First-principles data

r2SCAN gives Y4PdGa12 [Im-3m] (remark: metallic, and in good metals electrons carry most of the heat) an electronic contribution to the thermal conductivity at 300 K (Wiedemann–Franz law) of 27 W m⁻¹ K⁻¹, a K/G of 1.47, a vl of 4.91 km s⁻¹, a shear sound velocity of 2.93 km s⁻¹, a mean sound speed of 3.25 km s⁻¹, a Debye temperature of 365 K and a theoretical minimum κL of 0.85 W m⁻¹ K⁻¹.
HSE06 gives NaLiAg2HfS4 [P-42m] ((001) biaxial strain, ε = -1%) a calculated minimum direct band gap of 3.685 eV.
DD-RSH-CAM gives an interstitial nickel atom (Ni_i) in ferroelectric orthorhombic hafnium oxide a ZPL energy for hole capture by the +1 charge state of 4.78 eV, a reorganisation energy λ for hole capture by a centre of charge +1 of 1.87 eV, a PL band maximum ħω_max for radiative capture of a VBM hole in charge state +1 of 2.91 eV and a 300 K emission peak width (FWHM) for capture of a VBM hole by the +1 charge state of 0.84 eV.
r2SCAN gives Ni6ZnIn [P4/mmm] an ε′(633 nm) of -13 and an imaginary relative permittivity (2nk) at 633 nm of 21.
r2SCAN gives KCu4F8 [C2/m] a magnetization of 0.16 T and a spin polarization at the Fermi level of -100 %.
r2SCAN gives Ta2Ti3 [C2/m] a ΔEf of 0.10 eV/atom.
r2SCAN predicts that CuMgF4 [I4/mcm] has an energy above the convex hull of 77 meV per atom, an atomization energy per atom of 4.28 eV/atom and a calculated density of 4.36 g/cm^3.
r2SCAN+rVV10 gives I4/mmm Dy2O2Te(101) covered by Im-3m V(110) (remark: this method failed a lab check: work of separation) a work per unit area to separate the interface into two free surfaces of 1.69 J m-2.
DD-r2SCANH predicts that Cu2SnCl6 [R3] has a calculated minimum direct band gap of 2.805 eV.
r2SCAN with HSE06 band edges predicts that vanadium substituting for calcium in orthorhombic dicalcium germanide (4c site (0.15, 0.25, 0.58)) has a spectral width of the emission at T = 300 K (e⁻ capture, initial q = +1) of 0.25 eV.
When SrBiO2Br (Cmcm) is measured, the volume is 20.88 Å³/atom (diffraction). r2SCAN gives SrBiO2Br [Cmcm] an average volume per atom of 21.3 Å³/atom.
r2SCAN gives Pd6BiSb [Pmma] an Im ε_inter at ħω = 0.5 eV of 102, an Im ε_inter at ħω = 0.75 eV of 63, an Im ε_inter at ħω = 1 eV of 42, an Im ε_inter at ħω = 1.25 eV of 31, an Im ε_inter at ħω = 1.5 eV of 24 and an Im ε_inter at ħω = 2 eV of 18.
r2SCAN predicts that Hf2RhIrGe2 [Pmc2_1] has a small-sphere absorption in water over the 400–700 nm range of 12 μm²/μm³ and a small-sphere absorption in water over the 700–1350 nm range of 3.6 μm²/μm³.
PBEsol predicts that ScMoN3 [Cmcm] has a softest optical mode frequency at q = 0 (negative if unstable) of 72.73 cm⁻¹, a Tr(κL)/3 at 300 K of 10.10 W m⁻¹ K⁻¹ and a Tr(κL)/3 at 300 K with zero isotopic mass variance of 10.26 W m⁻¹ K⁻¹.
r2SCAN gives CaYPd2 [P4/mmm] a (ρλ)_max (worst transport axis) of 13.0 ×10⁻¹⁶ Ω m².
r2SCAN+U predicts that Y5Mo2O12 [Pmn2_1] (600 K) has a third- to second-order force ratio F3/F2 in percent at classical thermal displacements of 22, a four-phonon share of heat-carrying phonon scattering in per cent of 10 and a percentage contribution of tunneling to thermal conductivity of 33.
r2SCAN+U predicts that Ac2CoSnO6 [C2/m] has a mean Co spin moment together with the spin it induces in its surroundings of 3 μB.
r2SCAN predicts that MoPt2Cu [P4/mmm] has an elastic constant C11 of 440 GPa, an elastic constant C12 of 118 GPa, an elastic constant C13 of 192 GPa, an elastic constant C33 of 326 GPa, an elastic constant C44 of 136 GPa and an elastic constant C66 of 92.7 GPa.
r2SCAN predicts that Y2CoPt3Al4 [P-4m2] has an unsigned on-site spin magnetic moment (Co, w/ SOC) of 1.23 μB.
HSE06 predicts that an interstitial cobalt atom (Co_i) in non-crystalline O0.6667Zr0.3333 (arithmetic mean over sites) (remark: this method missed its lab check; a learned potential made the glass) has a vertical defect level above Ev, charge state +1 to +2 of 2.20 eV, a vertical trap depth below the conduction band edge for q = +1 → +2 of 3.01 eV, a vertical defect level above Ev, charge state 0 to +1 of 3.11 eV and a vertical trap depth below the conduction band edge for q = 0 → +1 of 2.05 eV.
r2SCAN with HSE06 band edges predicts that La on Zn's site in LaZnSbO [P4/nmm] (in the growth that favours it most) has a formation energy E_f of the defect with charge +1 for a Fermi level at the top of the valence band of 2.58 eV, a formation energy E_f of the defect with charge 0 for a Fermi level at the top of the valence band of 3.16 eV and a formation energy E_f of the defect with charge -1 for a Fermi level at the top of the valence band of 3.90 eV.
r2SCAN+U shifted to the HSE06 gap gives Sr6Co3ScO12 [P1] a refractive index in the long-wavelength limit of 2.06, a high-frequency dielectric constant of 4.25, an index of refraction n for 589 nm light of 2.14, a long-wavelength birefringence of 0.168, a birefringence at 589 nm of 0.218 and an Abbe number of 16.
r2SCAN predicts that PuIr2Si2(100) surface [P4/nmm] (terminated by PuIr2Si2 over PuIr2Si2) has a work function Φ of 4.21 eV.
r2SCAN with HSE06 band edges gives nitrogen substituting for oxygen (N_O) in Sr2In2O5 [C2/m] (Wyck. 4i, x/a = 0.35, y/b = 0, z/c = 0.08) a (0/-) defect level above the top of the valence band of 1.67 eV and a (0/-) defect level below the bottom of the conduction band of 1.36 eV.